r2SCAN with spin–orbit coupling predicts that Sc4FeIr3 (space group I4/mmm, #139) has a magneto-crystalline anisotropy energy density K_MCA of 1.19 MJ/m³ and a magnetocrystalline anisotropy energy of 0.98 meV per magnetic atom.
r²SCAN gives Na2HgPdF8 (space group P2/m) an electron effective mass m* of 8.20 m₀.
r2SCAN shifted to the HSE06 gap gives Na8Ti5O14 (space group P-1, #2) a n(589 nm) at 14° from the b axis of 1.94, a n at 589 nm along the indicatrix axis 28° from the crystallographic c axis of 1.95 and a refractive index at 589 nm normal to the bc plane of 1.96.
G0W0+BSE predicts that KB3S5 (space group P1, #1) has a lowest direct exciton binding energy of 0.991 eV, a lowest bright exciton energy of 3.731 eV and a refractive index at 589 nm including excitonic effects of 2.102.
GGA-PBEsol predicts that AgPS (space group Pnma, #62) (at 3 GPa) has a lowest optical phonon frequency at Γ (imaginary shown as negative) of -39.73 1/cm.
PET-MAD-S 1.6 (machine-learned potential) gives Mg2HfZn3 (space group P4/mmm) a GH of 37.44 GPa, a VRH Young's modulus of 95.17 GPa, a second-order elastic constant C11 of 103.5 GPa, a second-order elastic constant C12 of 57.67 GPa, a second-order elastic constant C13 of 56.44 GPa and a second-order elastic constant C33 of 80.78 GPa.
r2SCAN with spin–orbit coupling predicts that VPd6Te (space group P4/mmm, #123) has an orbital contribution to the Te magnetic moment with spins oriented along the c axis of 0.000 Bohr magnetons.
r2SCAN+rVV10 predicts that ScPSe2S2 (space group P-1, #2) (temp. 300 K) has an a-axis lattice thermal conductivity of 3.4 W/m·K, a phonon thermal conductivity along b of 2.3 W/m·K and a lattice thermal conductivity κl in the c direction of 0.85 W/m·K.
r²SCAN predicts that ThCu6 (space group Pnma, #62) has a Vzz at the Th nucleus of 3.81 ×10²¹ V/m², a Th quadrupolar asymmetry parameter ηQ of 0.72, a Th quadrupolar coupling constant CQ (absolute value) of 287 MHz and a frequency of the uppermost Th NQR line of 79.4 MHz.
r²SCAN predicts that La3MgN3 (space group P4/mmm, #123) has an average Bader volume per La atom of 21.4 Å^3, an average Bader volume per Mg atom of 17.8 Å^3 and an average Bader volume per N atom of 17.7 Å^3.
HSE gives a disordered solid solution of SrCaSiO4 (space group P21/c, #14) a calculated energy gap including spin-orbit interaction of 6.39 eV and a calculated band gap bowing parameter of 0.48 eV.
r²SCAN gives HfTa2Co9 (space group R-3m, #166) a Fermi-level density of states g(EF) in the presence of SOC of 1.18 per eV per atom and a cohesive energy with SOC of 5.32 eV atom⁻¹.
HSE06+BSE gives K2PdH3Cl (space group Amm2, #38) a lowest bright exciton energy of 2.565 eV and an optical absorption threshold at 10 per micron of 2.411 eV.
r2SCAN+rVV10 shifted to the HSE06 gap gives CsRbK2OI2 (space group I4mm) a n∞ of 1.72, an electronic part of the relative permittivity (εel) of 2.97, an index of refraction n for 589 nm light of 1.77, a birefringence in the long-wavelength limit of 0.059, a Δn at 589 nm of 0.082 and a photon energy at which the direct absorption coefficient reaches 1 μm⁻¹ of 2.73 eV.
r²SCAN gives SrHfPtAu2 (space group Pmma, #51) a net magnetic moment μ of 0.00 μ_B/atom.
MN15-L predicts that I2Br (space group C2) has a calculated E_gap of 1.72 eV.
r2SCAN+rVV10 with HSE06 band edges gives Se on Al's site in Al2Se3 (space group Cc) (site 4a at 0.03 0.25 0.5) a FWHM at 300 K of the luminescence from electron capture by a centre of charge 0 of 0.41 eV.
When Al2Cu (θ, I4/mcm) is measured, the formation enthalpy is -40.2 kJ/mol. HSE predicts that Al2Cu (space group Pmmm, #47) (remark: doubtful: it includes the strain energy of another functional's geometry) has a formation energy from the elements of -0.07 eV atom⁻¹.
MACE-MPA-0 (machine-learned potential) gives Ti3Ga7 (space group C2/m, #12) a cell volume per atom of 15.7 Å³ per atom.
r2SCAN+U predicts that CuNiGeO4 (space group Imma, #74) has a formation energy from the elements of -1.39 eV atom⁻¹.
r²SCAN predicts that Sr3Au9Ge2 (space group Pnnm, #58) has a product of resistivity and electron mean free path along the least favourable axis of 31.6 ×10⁻¹⁶ Ω m².
r²SCAN predicts that Al2In4PAs5 (space group P1, #1) has a formation energy from the elements of -0.46 eV atom⁻¹.
When Bi2WO6 (Pca21) is measured, the density is 9.5 g/cm³ and the formation enthalpy is -1441 kJ/mol (oxide-melt solution calorimetry). r²SCAN predicts that bismuth tungstate (space group Aea2, #41) has a convex hull distance ΔE_hull of 0.0 meV per atom, a cohesion energy of 5.13 eV atom⁻¹, a mass density of 9.23 g/cm3 and a ΔHf (incl. SOC) of -1.732 eV atom⁻¹.
HSE predicts that C10H16N2O8Pd (space group P1, #1) has a calculated E_gap of 4.57 eV.
r2SCAN+rVV10 gives Ba2SrIr (space group Immm, #71) a Sr quadrupolar coupling constant CQ (absolute value) of 68.3 MHz and a frequency of the uppermost Sr NQR line of 11.4 MHz.
GGA-PBEsol predicts that Pb6S2SeTe3 (space group C2/m, #12) ((001) biaxial strain, ε∥ = +1.5%, ε⊥ = 0) has a median optical transition energy of 2.157 eV, a ΔE vs. the undeformed cell of 4.487 meV per atom and a mean biaxial stress (tension positive) of 1.592 GPa.
PET-OMat-S (machine-learned potential) gives BaAlZn2Ga2 (space group P-3m1) a lowest optical phonon frequency at Γ (imaginary shown as negative) of 28.97 1/cm.
r²SCAN predicts that Cu3AsS4 (space group P-43m) has a DOS near EF (about ±0.4 eV) of 0.341 states/eV per atom.
r2SCAN+rVV10 shifted to the HSE06 gap gives C2HCuN4O2 (space group P212121) a n∞ of 2.13, an electronic part of the relative permittivity (εel) of 4.55, an index of refraction n for 589 nm light of 3.36, a birefringence in the long-wavelength limit of 0.286, a Δn at 589 nm of 0.862 and a photon energy at which the direct absorption coefficient reaches 1 μm⁻¹ of 2.01 eV.
r²SCAN predicts that YScRuRh (space group P4mm) has a spectral width of the hyperbolic regime of 0.00 eV and an avg. Im ε_inter for λ from 800 to 2500 nm of 29.
optB86b-vdW gives the Zr2Ta3C5(001) surface (space group I4/mmm, #139) (t_film = 11.3 Å) (remark: doubtful) a work function of 3.20 eV.
r²SCAN predicts that ScB3N4 (space group Amm2, #38) (Ima2 ordering) (remark: doubtful: a label or description may not fit the structure that was computed) has an optical extinction coefficient at a wavelength of 193 nm of 0.985.